First-principles data

rhombohedral Ba$_7$GaB$_6$O$_{18}$ (No. 148) | r2SCAN | electrons per atom (filled shells, Ba 5p) 5.9 | band centre from the Fermi level (filled shells, Ba 5p) -10.45 eV | electrons per atom (filled shells, Ga 4s) 0.5 | band centre from the Fermi level (filled shells, Ga 4s) -6.96 eV | electrons per atom (filled shells, Ga 4p) 0.8 | band centre from the Fermi level (filled shells, Ga 4p) -4.88 eV
monolayer InSe on Ta(111) | r2SCAN+rVV10 (remark: the sheet didn't stay whole) | unrelaxed work of separation 5.498 J/m² | spacing 1.099 Å | work function of the contact 3.850 eV | change of vacuum level on adding the sheet 1.521 eV
Bi3InO6 (R-3) | r2SCAN | shear modulus 32 GPa | Young's modulus 84 GPa
monoclinic YSrF$_5$ (No. 15), Sr-site La, in the growth that favours it most | r2SCAN with HSE06 band edges | formation energy with Fermi level in mid gap -2.63 eV
orthorhombic thulium orthochromite | r2SCAN+U shifted to the HSE06 gap | refractive index at long wavelengths 2.09 | electronic permittivity 4.35 | refractive index at 589 nm 2.13 | birefringence at long wavelengths 0.039 | birefringence at 589 nm 0.042 | Abbe number 38
In2Te5(I) (Cc) | r2SCAN+rVV10 shifted to the HSE06 gap | refractive index at long wavelengths 3.50 | electronic permittivity 12.3 | refractive index at 589 nm 4.97 | birefringence at long wavelengths 0.684 | birefringence at 589 nm 2.082 | onset of direct absorption at 1 per μm 1.69 eV
CaSc2ZrO6 (R3), at 7.5 GPa | r2SCAN+D3(BJ) (remark: without LO-TO splitting) | highest zone-center phonon 705 cm-1
tetragonal Mo$_{14}$KSb$_4$ (No. 123) | r2SCAN | bulk modulus 82 GPa
monoclinic zirconium dioxide (No. 14), pair made of O-site Cl and O-site C | r2SCAN (remark: the host may rearrange around C_O–Cl_O(+7); C_O–Cl_O(+7) may not be converged; a level of C_O–Cl_O may be missing) | metastable transition level above valence band (+7/+6) 2.04 eV
laihunite (Fe$_3$Si$_2$O$_8$) | r2SCAN+U | isochoric specific heat at 298 K 0.633 J/(g K)
rhombohedral ordered NiGe$_{0.5}$Si$_{1.5}$ (No. 166) | r2SCAN | volume 13.6 Å³/atom
Sc2Rh5Ga (Pbam) | r2SCAN | field gradient Vzz (Sc) 0.46 ×10²¹ V/m² | field gradient's asymmetry (Sc) 0.39 | quadrupole coupling size (Sc) 2.43 MHz | highest NQR line (Sc) 0.513 MHz | field gradient Vzz (Ga) 3.86 ×10²¹ V/m² | field gradient's asymmetry (Ga) 0.99
tetragonal ordered Ba$_{0.8}$Sr$_{0.2}$Te (No. 139) | r2SCAN+rVV10 | electron effective mass 0.40 m_e
monoclinic ordered Ta$_{0.5}$Nb$_{0.5}$Au$_5$ (No. 12) | PBEsol | bulk modulus 182 GPa
Ta2Si (I4/mcm), +1.6% uniaxial strain along [100], other dimensions held | HISS | density of states within about 0.2 eV of the Fermi level 0.345 states/eV per atom | energy relative to the unstrained cell 4.539 meV/atom | uniaxial stress, positive in tension 5.820 GPa
monoclinic C$_{11}$H$_{14}$O$_2$S (No. 4) | r2SCAN+rVV10 | hole mass (along b) 25 m_e
rhombohedral NiCoTi$_2$Si$_2$ (No. 160), +3% biaxial strain in the (0001) plane | HSE06 | calculated band gap 0.00 eV
tetragonal AlZnCu$_2$S$_4$ (No. 121) | r2SCAN | states at the Fermi level per eV per atom of its element (Cu 3d) 0.92 | states at the Fermi level per eV per atom of its element (Zn 3d) 0.027 | states at the Fermi level per eV per atom of its element (Al 3p) 0.031 | states at the Fermi level per eV per atom of its element (S 3p) 0.53
hexagonal close-packed lutetium, +3% biaxial strain in the (11-20) plane | r2SCAN | density of states within about 0.2 eV of the Fermi level 1.765 states/eV per atom | mean Fermi velocity 2.816 10⁵ m/s | Drude plasma energy (mean over directions) 3.913 eV | resistivity times mean free path, ρλ (mean over directions) 10.27 10⁻¹⁶ Ω m² | energy relative to the unstrained cell 16.04 meV/atom | mean in-plane stress, positive in tension 2.601 GPa
cubic AuCu$_4$Ho (No. 216) | r2SCAN | permittivity at 633 nm (ε1) 4.5 | permittivity at 633 nm (ε2) 11
monoclinic FeRb$_3$O$_3$ (No. 12), at 300 K | r2SCAN+U | lattice thermal conductivity within one 100 nm grain (a) 1.0 W/(m K) | lattice thermal conductivity within one 100 nm grain (b) 0.64 W/(m K) | lattice thermal conductivity within one 100 nm grain (c) 0.82 W/(m K)
triclinic C$_8$H$_{11}$NO$_2$S (No. 2) | r2SCAN+rVV10 | electron density of states mass 6.0 m_e | effective density of conduction states at 300 K 3.7e+20 per cm³ | distance to the next conduction band 0.10 eV | hole mass 5.6 m_e | hole density of states mass 4.9 m_e | effective density of valence states at 300 K 2.7e+20 per cm³
FeNbO4 (Pnc2) | HSE06 (remark: not the ground state) | volume 10.9 Å³/atom [observed: FeNbO4 (P2/c): volume = 10.82 Å³/atom (diffraction)]
tetragonal ordered YCu$_2$Ga$_{1.5}$Al$_{0.5}$ (No. 115) | r2SCAN | bulk modulus 105 GPa
orthorhombic MoUIn$_2$O$_8$ (No. 65) | r2SCAN+U | distance to the next valence band of its spin 0.69 eV
PtS (P42/m) | r2SCAN | band edge's slope at 300 K (valence edge at a fixed lattice) 0.05 meV/K | band edge's zero point shift (valence edge at a fixed lattice) 9 meV | band edge's shift at 300 K (valence edge at a fixed lattice) 20 meV
tetragonal cadmium diphosphide | HSE06 | calculated band gap 2.15 eV [observed: band gap = 2.02 eV (single crystal, 293 K)]
rhombohedral Rh$_3$Y$_2$Ge (No. 166), Ge-site Si, 1 in 4 | PBEsol | density of states within about 0.4 eV of the Fermi level 0.527 states/eV per atom
orthorhombic Zn$_4$CoZr (No. 51) | r2SCAN | largest spin moment within a sphere 0.80 μB
cubic magnesium cobaltite (No. 227), temperature: 300 | r2SCAN | lattice thermal conductivity along c at 300 K by the Boltzmann equation in r2SCAN 64.16 W/(m K)
film of TaO$_2$(100) on hexagonal Co(0001) | r2SCAN+rVV10 | work of separation 1.95 J/m² | shortest distance across 2.00 Å | contact potential -0.483 eV
C3H10N10O (P-1) | r2SCAN+rVV10 shifted to the HSE06 gap | refractive index at 589 nm (at 24° from a) 1.49 | refractive index at 589 nm (at 4° from b) 1.74 | refractive index at 589 nm (at 26° from c) 1.98